Simulation summary

Formula  Symmetry  System  observed  Theory  Remark  Result
CaV2O4  C2221  -  -  r2SCAN+U  without LO-TO splitting  highest optical phonon frequency at Γ 644 cm⁻¹
Ta3Mn8Al  P3m1  -  -  r2SCAN meta-GGA  -  Fermi-level density of states g(EF) in the presence of SOC 0.58 per eV per atom; cohesive energy per atom with spin-orbit coupling (SOC) 4.44 eV/atom
non-crystalline Si0.67B0.33O1.835  -  -  -  r2SCAN+rVV10  a learned potential made the glass  mass density ρm 2.129 g/cm3; Young's modulus (Y) 51.213 GPa; mean cationic coordination number ⟨CN⟩ 3.653; average bond length 1.551 angstrom; formation energy E_f -2.836 eV/atom
hexagonal Na2TaH6  P-62m, No. 189  -  -  r2SCAN meta-GGA  -  mass per unit volume 4.62 g/cm3; decomposition energy ΔEd (compound minus competing phases) -16 meV/atom; E_coh per atom 2.91 eV/atom; density of states at the Fermi level 0.26 per eV per atom
Al2Te2Se  Imm2  (110) surface  -  the study of adsorption in HSE06+D4 (starting from r2SCAN+rVV10's structures)  -  adsorption energy E_ads of CO calculated using HSE06 with the D4 dispersion correction -0.74 eV
monoclinic BaSi(AsO4)2  C2/m, No. 12  conduction electrons  -  HSE06 with spin–orbit coupling  -  S at carrier concentration 1e+18 cm⁻³ and T = 300 K -396 uV/K; S at carrier concentration 1e+19 cm⁻³ and T = 300 K -206 uV/K; S at carrier concentration 1e+20 cm⁻³ and T = 300 K -65 uV/K
tetragonal Y2FeAl8  P4/mmm, No. 123  -  -  r2SCAN meta-GGA  -  orbital-resolved DOS at EF for Y 4d (eV⁻¹ per Y atom) 0.39; orbital-resolved DOS at EF for Fe 3d (eV⁻¹ per Fe atom) 0.76; orbital-resolved DOS at EF for Al 3p (eV⁻¹ per Al atom) 0.17
monoclinic ZnFe2Cl8  C2/m, No. 12  -  -  r2SCAN+U+rVV10 shifted to the HSE06 gap  -  photon energy hν at the 1 per micron onset of direct absorption 3.56 eV; calculated absorption onset energy minus bandgap 0.15 eV; photon energy hν at the 10 per micron onset of direct absorption 3.67 eV; absorption coefficient at 589 nm from direct transitions 0.00 per μm; η_max of an ideal 0.5 μm thick solar cell (direct transitions only) 1.0 %
triclinic Rb2Cr2O7  P-1  -  Rb2Cr2O7 (C2/c): volume 17.69 Å³/atom (diffraction)  r2SCAN meta-GGA  -  mean atomic volume 17.9 Å³ per atom
Y2Pt4GeSi3  P-4m2  -  -  r2SCAN meta-GGA  -  unscreened plasma frequency 4.92 eV; Fermi velocity vF (rms) 5.94 ×10⁵ m/s; resistivity–mean free path product (ρλ) 12.7 ×10⁻¹⁶ Ω m²; minimum unscreened plasma frequency 3.47 eV; maximum plasma frequency 5.51 eV; ρλ product along the best axis 10.3 ×10⁻¹⁶ Ω m²
CuSc5Te8  F-43m  -  -  r2SCAN+rVV10  -  mean Cu Bader volume 17.6 Å³; mean Sc Bader volume 12.2 Å³; mean Te Bader volume 43.1 Å³
tetragonal Na5Eu4Si4O16F  I-4, No. 82  -  -  r2SCAN meta-GGA  -  elastic tensor component C11 155 GPa; elastic tensor component C12 78.0 GPa; elastic tensor component C13 69.9 GPa; elastic tensor component C33 189 GPa; elastic tensor component C44 50.5 GPa; elastic tensor component C66 38.6 GPa